Simulation summary

Crystal  Symmetry  Case  Functional  Remark  Result  measured
YBi3O6  R-3  (14-50) facet  r²SCAN  -  surface energy 0.4 J/m2  -
La2Cu2Si3  Cmcm  -  r²SCAN  -  unscreened plasma energy of free electrons 2.26 eV; least unscreened plasma energy over polarisations 1.29 eV; lowest plasmon 14.05 eV; sunlight absorbed by an opaque piece 48 %; daylight through a 10 nm film 21 %; width of hyperbolic range 0.00 eV  -
KYS2  P63/mmc  -  GGA-PBEsol  -  bulk modulus 46 GPa  -
Cs2SrP2O7  C2/c  -  r²SCAN  -  volume 17 Å³/atom  volume 17.33 Å³/atom (diffraction)
ScIn3S6  R3  -  r²SCAN  -  rms displacement at 298 K (Sc, c) 0.101 Å; rms displacement at 298 K (Sc, perpendicular to c) 0.094 Å; rms displacement at 298 K (In, c) 0.109 Å; rms displacement at 298 K (In, perpendicular to c) 0.097 Å; rms displacement at 298 K (S, c) 0.103 Å; rms displacement at 298 K (S, perpendicular to c) 0.093 Å  -
HfRuZn4  F-43m  -  r²SCAN  -  field gradient Vzz (Hf) 0.00 ×10²¹ V/m²; field gradient Vzz (Ru) 0.00 ×10²¹ V/m²; field gradient Vzz (Zn) -1.01 ×10²¹ V/m²; field gradient's asymmetry (Zn) 0.00; quadrupole coupling size (Zn) 2.98 MHz; highest NQR line (Zn) 0.893 MHz  -
Sn6SbTe3Se2  C2/m  121Sb Mössbauer parameters  r2SCAN+rVV10  -  isomer shift against InSb (Sb) -0.53 mm/s; quadrupole coupling (Sb) 1.87 mm/s; field gradient Vzz (Sb) -4.27 ×10²¹ V/m²; field gradient's asymmetry (Sb) 0.72  -
rock-salt chromium mononitride  -  -  BEEF-vdW  in its own antiferromagnetic order  magnetic moment 0.0 μB/atom  -
ordered In0.6Al0.4As0.6Sb0.4  R3m  -  MACE-MPA-0 (machine-learned potential)  -  lowest optical phonon at the zone centre (negative if imaginary) 26.04 cm⁻¹  -
K2ReI6 (potassium hexaiodorhenate(IV))  P21/c  -  r2SCAN+rVV10  -  mean phonon frequency (K) 90 cm-1; mean phonon frequency (Re) 113 cm-1; mean phonon frequency (I) 80 cm-1  -
La3ScSn2  Immm  -  r²SCAN  -  elastic constant (C44) 24.2 GPa; elastic constant (C55) 20.6 GPa; elastic constant (C66) 40.8 GPa  -
V6IrSi  Pm-3  -  r²SCAN  -  shear modulus 113 GPa; Young's modulus 291 GPa  -